Computed values

With DFT (r2SCAN), we obtain for Ti₃MnNi₂Ga₃ in No. 189 a T_MFA of 43 K and a bandwidth of spin-wave excitations of 160 meV.
With r²SCAN+rVV10, we obtain for Rb₂AgCrS₄ in No. 70 a T_MFA of 26 K and a Curie–Weiss θ of 22 K.
With DFT (r2SCAN), we obtain for Ti₄Zn₃In in No. 123 a T_MFA of 384 K and a bandwidth of spin-wave excitations of 484 meV.
Calculations on Sc6Fe2Co in Immm with DFT (r2SCAN) yield a T_MFA of 1070 K.
With r²SCAN+U, we obtain for K₂Cu₂(SO₄)₃ in No. 19 a T_MFA of 27 K, a Curie–Weiss θ of -19 K and a bandwidth of spin-wave excitations of 12 meV.
Calculations on Li2NiW2O8 in P-1 with r²SCAN+U (remark: Some of its fitted couplings may be false, so none of these values can be relied on) yield a T_MFA of 15 K, a Curie–Weiss θ of -14 K, a bandwidth of spin-wave excitations of 4.5 meV and a highest magnon speed of 3.2 km/s. In experiments on Li2NiW2O8 (P-1), the Curie-Weiss temperature is -20 K (roughly, from the magnetic susceptibility, on a polycrystal).
Calculations on C₆H₈MnO₄ in No. 15 with r²SCAN+rVV10 yield a T_MFA of 173 K, a Curie–Weiss θ of -223 K, a bandwidth of spin-wave excitations of 15 meV and a highest magnon speed of 5.3 km/s.
Calculations on Mg14ZnFeO16 in P4/mmm with DFT (r2SCAN) yield a T_MFA of 212 K, a Curie–Weiss θ of -203 K, a bandwidth of spin-wave excitations of 28 meV and a highest magnon speed of 18 km/s.
With r²SCAN+U, we obtain for La2ZnVO6 in P21/c a T_MFA of 2.8 K and a Curie–Weiss θ of -1.8 K.